Calculated properties

Q: What does PBEsol give for HgV2O6 (space group C2/m)?
A: The crystal density is 5.23 g/cm^3.

Task: estimate the PBEsol result for NiZr₂ (space group I4/mcm, No. 140).
Answer: a-axis lattice constant 6.421 Å, lattice parameter c 5.147 Å, crystal density 7.547 g/cm^3, average nearest-neighbor distance 2.675 Å, min. Ni–1NN distance 2.574 Å and maximum first-shell Ni–neighbour separation r_max 2.726 Å
In experiments on it, a = 6.487, c = 5.266 Å (diffraction) and the density is 7.234 g/cm³ (single crystal, 293 K).

Task: estimate the PBEsol result for calcite (calcium carbonate).
Answer: lowest zone-centre optic mode frequency (negative when imaginary) 99.16 cm-1

Task: estimate the r2SCAN+rVV10 result for MgLiBr₃ (space group R3̄, No. 148).
Answer: crystal density 3.76 g/cm^3, energy above the lowest-energy combination of other phases 23 meV per atom and cohesive energy (E_coh) 3.28 eV per atom

Q: What does DD-r2SCANH with spin-orbit coupling give for LuMoO₅H (space group P1̄, No. 2)?
A: The calculated band gap is 5.95 eV.

Task: estimate the r2SCAN result for CoFe₃MgSc (space group R3m, No. 160).
Answer: maximum magnetic moment on an individual atom 2.63 μB, magnetization 1.08 T, magnitude of the spin polarisation of the Fermi-level density of states 72 % and energy of the lowest non-ferromagnetic order relative to the ferromagnetic state 85.8 meV per magnetic atom

Q: What does HSE06 give for B2 thallium monobromide?
A: The calculated direct gap E_g^dir is 2.46 eV.
Measurements on it find a smallest direct gap of 3.05 eV (optical).

Q: What does r2SCAN+rVV10 give for SmSI (space group Pmmn) (temperature: 300)?
A: The largest principal value of the lattice thermal conductivity tensor at 300 K from r²SCAN with van der Waals interactions is 2.4 W/(m K), the isotopically pure average lattice thermal conductivity at 300 K (r2SCAN, BTE) is 1.77 W/(m K), the four-phonon (4ph) share of scattering among the phonons responsible for heat transport at 300 K from the Peierls–Boltzmann equation in r2SCAN is 28 % and the phonon MFP at 50% of cumulative κ_L at 300 K from the Boltzmann transport equation with r2SCAN is 7.1 nm.